{"compound": "RbGaTe2", "space_group": "No. 122", "method": "HSE06+D3", "atomic volume [Å³ per atom]": 34.7}
{"compound": "Pd2Si", "space_group": "No. 189", "method": "PET-MAD (a learned potential that was trained on r²SCAN), at its own relaxed structure and not DFT's", "atomic volume [Å³ per atom]": 14.1, "observed": "volume 13.94 Å³/atom (diffraction)"}
{"compound": "BaCu4As2", "space_group": "Cmmm", "system": "+1.2% biaxial strain in the (100) plane", "method": "HSE12s+SOC", "atomic volume [Å³ per atom]": 19.5, "observed": "unstrained BaCu4As2 (R-3m): volume 18.09 Å³/atom (diffraction)"}
{"compound": "HgGaBr4", "space_group": "No. 2", "method": "PET-MAD-S 1.6+D3(BJ) (machine-learned potential)", "atomic volume [Å³ per atom]": 31.2}
{"compound": "L12 AgAu3", "space_group": "No. 221", "method": "r²SCAN", "atomic volume [Å³ per atom]": 17.4}
{"compound": "Co2Ga9", "space_group": "No. 14", "method": "r²SCAN", "atomic volume [Å³ per atom]": 15.2}
{"compound": "Sr2CdSi", "space_group": "No. 38", "method": "HSE06", "atomic volume [Å³ per atom]": 32.2}
{"compound": "In5Si", "space_group": "No. 10", "method": "r²SCAN+D3(BJ)", "atomic volume [Å³ per atom]": 24.2}
{"compound": "Sr2YTaO6", "space_group": "No. 87", "method": "r²SCAN", "atomic volume [Å³ per atom]": 14.1, "observed": "Sr2YTaO6 (P21/c): volume 14.04 Å³/atom (293 K, diffraction)"}
{"compound": "KTlOsF6", "space_group": "No. 5", "method": "r²SCAN", "atomic volume [Å³ per atom]": 19.8}
{"compound": "ScZrC", "space_group": "No. 14", "method": "r²SCAN", "atomic volume [Å³ per atom]": 17.4}
{"compound": "La4Al3InO12", "space_group": "No. 2", "method": "MACE-MPA-0 (machine-learned potential)", "atomic volume [Å³ per atom]": 12.0}
{"compound": "Er3Ni19B10", "space_group": "No. 12", "method": "r²SCAN", "atomic volume [Å³ per atom]": 10.0}
{"compound": "Ni2Cu4Al9", "space_group": "No. 164", "method": "MS-PBEl", "atomic volume [Å³ per atom]": 14.3}
{"compound": "DyGaO3", "space_group": "No. 62", "method": "r²SCAN", "atomic volume [Å³ per atom]": 10.9}
{"compound": "tetragonal FeSe", "method": "BLYP", "remark": "it relaxed far from the starting structure", "atomic volume [Å³ per atom]": 45.6, "observed": "volume 19.68 Å³/atom (293 K, diffraction)"}
{"compound": "Ta7PdSe", "space_group": "P4/nmm", "method": "rev-vdW-DF2", "atomic volume [Å³ per atom]": 17.9}
{"compound": "LaPTe", "space_group": "No. 62", "method": "r²SCAN+rVV10", "atomic volume [Å³ per atom]": 28.0}
{"compound": "K6Na3GaSb4", "space_group": "P63/mmc", "method": "r²SCAN+rVV10", "atomic volume [Å³ per atom]": 32.9}
{"compound": "Pd6Au2BP", "space_group": "No. 148", "method": "r²SCAN", "atomic volume [Å³ per atom]": 15.1}
{"compound": "TiNiPd2", "space_group": "P4/mmm", "system": "at 6 GPa", "method": "r²SCAN+rVV10", "atomic volume [Å³ per atom]": 13.2}
{"compound": "K2LiCrBr6", "space_group": "No. 164", "method": "r²SCAN+U+rVV10", "atomic volume [Å³ per atom]": 28.4}
{"compound": "Sr2AlNbO6", "space_group": "No. 123", "method": "PBEsol", "atomic volume [Å³ per atom]": 12.0}
{"compound": "Mg2AgF5", "space_group": "No. 63", "system": "(001)-plane biaxial strain: +1%", "method": "r²SCAN+D4", "atomic volume [Å³ per atom]": 12.4}
{"compound": "InGa3NP2As", "space_group": "No. 25", "system": "(001)-plane biaxial strain: -3%", "method": "r²SCAN", "atomic volume [Å³ per atom]": 18.9}
{"compound": "CaMgAl4", "space_group": "No. 216", "method": "LDA", "atomic volume [Å³ per atom]": 19.2}
{"compound": "C7H12Cl2O", "space_group": "No. 2", "method": "r²SCAN+rVV10", "atomic volume [Å³ per atom]": 9.7, "observed": "volume 10.62 Å³/atom (180 K, diffraction)"}
{"compound": "Ti3GaC", "space_group": "No. 221", "system": "(001)-plane biaxial strain: +3%", "method": "r²SCAN-L", "atomic volume [Å³ per atom]": 15.0}
{"compound": "LaI4", "space_group": "No. 2", "method": "r²SCAN+rVV10", "atomic volume [Å³ per atom]": 42.9}
{"compound": "tetragonal YNbO4", "method": "HSE06", "atomic volume [Å³ per atom]": 12.3, "observed": "YNbO4 (C2/c): volume 12.36 Å³/atom (diffraction)"}
{"compound": "GdUTe6", "space_group": "No. 38", "method": "r²SCAN+rVV10", "atomic volume [Å³ per atom]": 30.5}
{"compound": "Ba3CaAu", "space_group": "No. 221", "method": "r²SCAN", "atomic volume [Å³ per atom]": 53.9}